DFT results

crystal  space group  method  isochoric heat capacity (50 K) [J/(mol K)]  isochoric heat capacity (100 K) [J/(mol K)]  isochoric heat capacity (200 K) [J/(mol K)]  isochoric heat capacity (298 K) [J/(mol K)]  isochoric heat capacity (600 K) [J/(mol K)]  isochoric heat capacity (1000 K) [J/(mol K)]  measured
dolomite-type MgSn(BO$_3$)$_2$  -  r2SCAN  11  46  111  152  209  232  -
LaBiO$_2$Se  P2$_1$/m, monoclinic  r2SCAN  38.0  69.5  100.0  111.5  121.0  123.5  -
BiAlCl6  P21/c  r²SCAN+rVV10  78.4  127.2  167.2  182.4  194.4  197.6  -
Ca$_3$Cu$_2$O$_4$Cl$_2$  I4/mmm, tetragonal  r2SCAN  41  123  205  236  263  271  -
CaNiGa2  Cmcm  r2SCAN  28.8  66.4  89.2  94.8  98.4  99.2  -
Na3GdBr6  P21/c, #14  r²SCAN+rVV10  133  203  236  243  248  249  -
Tl$_3$BS$_3$  P2$_1$/m, monoclinic  r2SCAN  92.4  120.4  142.8  154.7  168.0  172.2  -
AsOF  Cc  r²SCAN+rVV10  18.6  32.1  49.2  59.1  69.6  72.9  -
Fe$_2$(HPO$_3$)$_3$  P6$_3$/m, hexagonal  r²SCAN+U  41  102  190  246  338  382  -
Sr$_2$BN$_2$I  P2$_1$/m, monoclinic  r2SCAN  46.2  76.2  105.0  118.8  135.6  143.4  -
RuO2F  Pnna  r2SCAN  11.6  29.6  58.8  75.2  92.0  96.8  -
BaSrMgAs$_2$  Cmc2$_1$, orthorhombic  r²SCAN+rVV10  49.0  90.5  113.5  119.5  123.5  124.0  -
BaTb$_2$NiO$_5$  Immm, orthorhombic  r²SCAN+U  42.3  97.2  160.2  188.1  214.2  220.5  -
NaScSi$_2$O$_6$  C2/c, monoclinic  r2SCAN  17  60  127  167  219  237  -
MoO3-II  P21/m  r²SCAN+rVV10  10.4  30.4  57.6  71.6  89.6  95.6  MoO3 (Pnma): heat capacity = 75 J/(mol K) (298.15 K, evaluated compilation)
Lu(CH$_3$ON)$_2$(HCO$_2$)$_3$  C2, monoclinic  r2SCAN  70  165  250  300  418  503  -
Tl$_3$AsS$_3$  R3m, rhombohedral  r²SCAN+rVV10  93.1  130.9  158.2  166.6  172.2  173.6  -
Ba$_2$Cu$_2$P$_2$Te$_2$O$_{13}$  C2/c, monoclinic  r2SCAN  92  193  313  384  472  504  -
MnTe$_2$O$_5$  Pbcn, orthorhombic  r²SCAN+U  38.4  84.0  134.4  160.0  187.2  194.4  -
RbKZn$_2$Sb$_2$  P$\bar{3}$m1, trigonal  r²SCAN+rVV10  76.8  119.4  140.4  145.2  148.8  149.4  -
BaLa$_3$Ti$_4$O$_{12}$  P1, triclinic  r²SCAN+U  68  176  330  404  470  488  -
Rb$_2$MnO$_3$  Cmcm, orthorhombic  r²SCAN+U  40.2  73.8  107.4  124.8  142.2  147.0  -
X1-Ho$_2$SiO$_5$  -  r2SCAN  24.8  62.4  114.4  144.0  180.0  192.0  -
AlPSeS3  P1  r2SCAN  33.0  67.2  108.0  126.6  142.8  147.0  -
RbSb(SO$_4$)F$_2$  Pna2$_1$, orthorhombic  r2SCAN  59.4  99.9  142.2  167.4  202.5  215.1  -
Zr$_2$FePtSb$_2$  I$\bar{4}$2d, tetragonal  r2SCAN  38.4  93.6  131.4  141.0  147.6  148.8  -
TlFe$_2$S$_3$  P2$_1$/m, monoclinic  r2SCAN  52.8  86.4  123.0  136.2  145.8  148.2  -
Ba$_2$SnO$_2$Se$_2$  I4/mmm, tetragonal  r2SCAN  56.0  111.3  151.2  163.1  171.5  173.6  -
α-Ni$_2$SiO$_4$  -  r²SCAN+U  10.5  41.3  92.4  121.8  156.1  167.3  heat capacity = 123 J/(mol K) (olivine, 298 K, adiabatic calorimetry)
Sr$_2$LaCoMnO$_7$  Cm, monoclinic  r²SCAN+U  41  115  210  251  286  294  -
Fe3Si  Fm-3m  r2SCAN  12.8  44.0  78.0  88.8  96.8  98.8  heat capacity = 23.5 cal/(mol K) (298 K)
HfNi$_4$P$_2$  P4$_2$/mnm, tetragonal  r2SCAN  32.2  86.1  137.9  156.1  169.4  172.9  -